According to RPBE, BiRhTb in P63mc (compare: structure) (remark: 4f levels left out) has a RPBE equilibrium volume of 24.03 A^3/atom and a RPBE enthalpy of formation ΔHf at 0 K of -0.671 eV/atom.

At the RPBE level, Tm2Zn17 in R-3m (compare: elements) (remark: 4f levels left out) shows a RPBE equilibrium volume of 16.54 A^3/atom and a RPBE enthalpy of formation ΔHf at 0 K of -0.203 eV/atom. When it is measured, the volume is 15.91 Å³/atom (diffraction).

According to RPBE, AsH6LiO6 in R3 (compare: mixture) has a RPBE equilibrium volume of 8.63 A^3/atom and a RPBE enthalpy of formation ΔHf at 0 K of -1.036 eV/atom.

According to RPBE, O8Pb2Th3 in I4/mmm (compare: mixture) has a RPBE equilibrium volume of 20.44 A^3/atom and a RPBE enthalpy of formation ΔHf at 0 K of -2.854 eV/atom.

According to RPBE, cobalt diphosphide (CoP2) in Pnnm (compare: structure) has a RPBE equilibrium volume of 13.36 A^3/atom and a RPBE enthalpy of formation ΔHf at 0 K of -0.449 eV/atom.

According to RPBE, PdTe4Y5 in R-3m (compare: mixture) has a RPBE equilibrium volume of 29.55 A^3/atom and a RPBE enthalpy of formation ΔHf at 0 K of -1.185 eV/atom.

According to RPBE, jadeite (AlNaO6Si2) in C2/c (compare: mixture) has a RPBE equilibrium volume of 10.76 A^3/atom and a RPBE enthalpy of formation ΔHf at 0 K of -2.551 eV/atom. As measured, it has a volume of 10.03 Å³/atom (96 K, diffraction) and a formation enthalpy of -3030.9 kJ/mol, or -3.1413 eV/atom (jadeite, 298 K).